* α-titanium (P63/mmc), -1% axial strain in the [0001] direction: GGA-PBEsol volume per atom 16.7 Å3/atom; vs expt.: unstrained Ti (P63/mmc): volume = 17.66 Å³/atom (diffraction)
* Na2HfO3 (Pnma): r²SCAN volume per atom 13.9 Å3/atom